With r2SCAN, we obtain for RbAg(IO3)4 in C2 an atomic volume of 16.6 A^3/atom.

With r2SCAN, we obtain for Ti4AlSi7 in I-4m2, No. 119 an atomic volume of 14.3 A^3/atom.

With r2SCAN+U, we obtain for LuFe4Hf3O12 in Cmcm an atomic volume of 10.5 A^3/atom.

When AuGa2 (Fm-3m) is measured, the volume is 18.57 Å³/atom (diffraction). Calculations on fluorite-type AuGa2 with MACE-MPA-0 (machine-learned potential) yield an atomic volume of 19.9 A^3/atom.